crystal; symmetry; system; functional; remark; result; experiment
Mg7Ga3; C2/m, #12; -; r2SCAN; -; "elastic stiffness constant C44 24.0 GPa; elastic stiffness constant C55 11.9 GPa; elastic stiffness constant C66 25.4 GPa; elastic stiffness constant C15 -0.2 GPa; elastic stiffness constant C25 0.8 GPa; elastic stiffness constant C35 -3.2 GPa"; -
Ba2Rh; Fm-3m, #225; -; optPBE-vdW; -; minimum optical phonon frequency ω_min at the Γ point (imaginary modes negative) 79.82 cm^-1; -
Sr2MnO3Br; P4/nmm, #129; -; r2SCAN+U+rVV10; -; "absorption cross section per unit volume of a small sphere in water from 400 to 700 nm 3.6 μm²/μm³; absorption cross section per unit volume of a small sphere in water from 700 to 1350 nm 5.0 μm²/μm³"; -
Ti2Ru5SiB2; P4/mbm, #127; -; r2SCAN; -; "Im ε_inter at ħω = 0.5 eV 46; Im ε_inter at ħω = 0.75 eV 22; Im ε_inter at ħω = 1 eV 17; Im ε_inter at ħω = 1.25 eV 13; Im ε_inter at ħω = 1.5 eV 18; Im ε_inter at ħω = 2 eV 28"; -
Mg(ClO3)2·6H2O; P21/c; -; r2SCAN+rVV10; -; "magnitude of e²qQ/h at the Cl site 57.1 MHz; highest pure quadrupole resonance frequency of chlorine 28.6 MHz"; -
L12 ZrRh3; -; -; r2SCAN; -; "ε′(633 nm) -10; imaginary dielectric function ε2(633 nm) 21"; -
HgAsP; I212121, #24; -; r2SCAN+rVV10; -; net magnetic moment μ 0.00 μB/atom; -
In2Al3GaP4Sb2; Cm, #8; -; PET-OMat-S (machine-learned potential); -; "speed of sound (longitudinal, polycrystalline) 4.920 km s⁻¹; polycrystalline shear wave velocity 2.746 km s⁻¹; Debye temperature from elastic wave velocities 309.2 K"; -
C15H14BrCuN3O2; P-1, #2; -; r2SCAN+rVV10; -; "hole effective density of states (Nv) at 300 K 4.2e+20 per cm³; separation of the two highest valence bands in the VBM spin channel 0.01 eV; separation of the valence-band edges of the two spin channels 0.08 eV"; -
1L-HgI2/1L-ZrSe3; -; -; r2SCAN+rVV10 with HSE06 band edges; this method failed a lab check: barrier for holes; hole barrier from ZrSe3 into HgI2 0.704 eV; -
K2Sc2ZrTe6; C2/m, #12; -; r2SCAN+rVV10; -; "mh* along a 0.24 m₀; b-axis hole mass mh,b 0.24 m₀; hole effective mass perpendicular to the ab plane 6.5 m₀"; -
Tl2SnCl6; Fm-3m, #225; (001) biaxial strain, ε = -0.75%; LDA; -; "E_strained − E_unstrained 0.341 meV/atom; average in-plane stress (tensile positive) -0.301 GPa"; -
Fe2Pt9Ga; P4/mmm, #123; -; r2SCAN; -; "ηQ(Fe) 1; electric field gradient Vzz at Ga 0.33 ×10²¹ V/m²; ηQ(Ga) 0.81; magnitude of e²qQ/h at the Ga site 1.36 MHz; highest pure quadrupole resonance frequency of gallium 0.749 MHz"; -
Ca3N2; P-3m1, #164; (10-10) biaxial strain, ε = -1.2%; HSE06; -; "theoretical minimum vertical band gap 2.961 eV; E_strained − E_unstrained 0.765 meV/atom; average in-plane stress (tensile positive) -0.558 GPa"; unstrained Ca3N2 (α, anti-bixbyite, Ia-3): band gap = 1.55 eV
In0.208Al1.792O3; R-3c, #167; substitutionally disordered alloy; HSE06; -; theoretical electronic band gap 6.45 eV; -
CeSnBi2; C2/m, #12; -; PBEsol+SOC; -; density of states within about 0.4 eV of the Fermi energy 1.908 states/eV per atom; -
SrCuF4; I4/mcm; -; r2SCAN+U; -; net magnetic moment μ 0.00 μB/atom; -
BeCdSi2As4; I-4, #82; -; r2SCAN; -; "square root of the per-axis mean-square displacement (MSD) of Be at 298 K 0.102 Å; square root of the per-axis mean-square displacement (MSD) of Cd at 298 K 0.105 Å; square root of the per-axis mean-square displacement (MSD) of Si at 298 K 0.083 Å; square root of the per-axis mean-square displacement (MSD) of As at 298 K 0.084 Å"; -
Rb2TlTcI8; P2/m, #10; -; r2SCAN+rVV10; -; "average QTAIM atomic volume of Rb 30.1 Å³; average QTAIM atomic volume of Tl 26.8 Å³; average QTAIM atomic volume of Tc 16.1 Å³; average QTAIM atomic volume of I 47.9 Å³"; -
MgHgSn2As4; I-4, #82; -; r2SCAN+rVV10 shifted to the HSE06 gap; -; "theoretical absorption onset relative to the band gap 0.09 eV; direct-transition absorption onset at α = 10 × 10⁴ cm⁻¹ 1.78 eV; direct optical absorption coefficient α at λ = 589 nm 36 per μm; ideal solar conversion efficiency of a 0.5 micron thick PV cell without phonon-assisted absorption 11.7 %"; -
A-type Gd2O3; -; -; SOGGA11; -; volume 14.4 Å³/atom; Gd2O3 (Ia-3): volume = 15.70 Å³/atom (diffraction)
Nb5CuSn3; P63/mcm, #193; -; r2SCAN; -; "n(Sn 5p) per atom summed over filled states 2.8; tin 5p band centre (filled states only, Fermi level at zero) -3.44 eV"; -
Tl2Mn3O8; C2/m, #12; -; r2SCAN+U; -; "closest Mn–O contact distance 1.90 Å; closest Tl–O contact distance 2.15 Å"; -
Tl3La3US8; R-3m, #166; -; HSE06; -; theoretical Eg (direct) 2.57 eV; -